At the r2SCAN level, TcMn6Ir6 in Cmcm, #63 shows an average volume per atom of 14.0 Å³/atom.

According to BLYP, auricupride (AuCu3) (-0.8% biaxial strain parallel to (001)) has an average volume per atom of 14.3 Å³/atom. Experimentally, unstrained AuCu3 (Pm-3m) has a volume of 13.08 Å³/atom (diffraction).